Simulation summary

Cs2NiWS4 (space group No. 70) | r2SCAN+rVV10 | mean Bader atomic volume of cesium 37.1 Å^3 | mean Bader atomic volume of nickel 13.0 Å^3 | mean Bader atomic volume of tungsten 15.4 Å^3 | mean Bader atomic volume of sulfur 31.2 Å^3
SrCaCu(PO4)2 (space group No. 2) | r2SCAN+U | V/N 12 Å³/atom
(10-10) Co2Ga2Sn surface (space group No. 164), half a layer of Sn termination above CoGa | DFT-r2SCAN | vacuum work function 4.4 eV
Ni3Pt2Au (space group No. 123) | DFT-r2SCAN | CIELAB lightness 85 | CIELAB a* 1 | colour coordinate b* 5 | C* 5
KCu3S2 (space group C2/m), on the r2SCAN structure | B3LYP | calculated Eg^dir 1.97 eV; vs measured: band gap 1.46 eV (powder, UV-vis absorption)
Ca2RuPtSn4 (space group Amm2) | DFT-r2SCAN | principal EFG component Vzz at the Ru site -3.55 ×10²¹ V/m² | modulus of the ruthenium nuclear quadrupole coupling e²Qq/h 39.5 MHz | highest Ru NQR frequency 11.3 MHz
CaZn2Ga (space group R-3m) | DFT-r2SCAN | near-Fermi-level density of states (DOS, window half-width ≈ 0.2 eV) 0.395 states/eV per atom | Voigt–Reuss–Hill shear modulus 26.48 GPa | E_VRH 67.81 GPa | c11 123.1 GPa | c12 38.04 GPa | c13 25.07 GPa
Mn2Ga5 (space group No. 127) | DFT-r2SCAN | incompressibility 85 GPa
ScMnFe3Co (space group No. 160) | r2SCAN+rVV10 | formation energy -0.2 eV per atom
Mg2LaPd2 (space group I4/mmm) | DFT-PBEsol | lowest zone-center optical phonon frequency (negative if imaginary) 76.76 1/cm | phonon resistivity ρph perpendicular to c at room temperature 14.76 μΩ-cm | c-axis electron-phonon resistivity at room temperature 14.44 μΩ-cm | electron-phonon coupling strength λ 0.283 | conduction-electron mean free path at room temperature 10.32 nm
Rb7Na3Er4GeF24 (space group No. 146) | r2SCAN+rVV10 (remark: 4f moments left out) | magnetic moment per atom 0.0 μB/atom
ScPd2ZnGa2 (space group No. 164) | DFT-r2SCAN | ε″ (interband, 3 eV) 9.1 | ε″ (interband, 5 eV) 6.2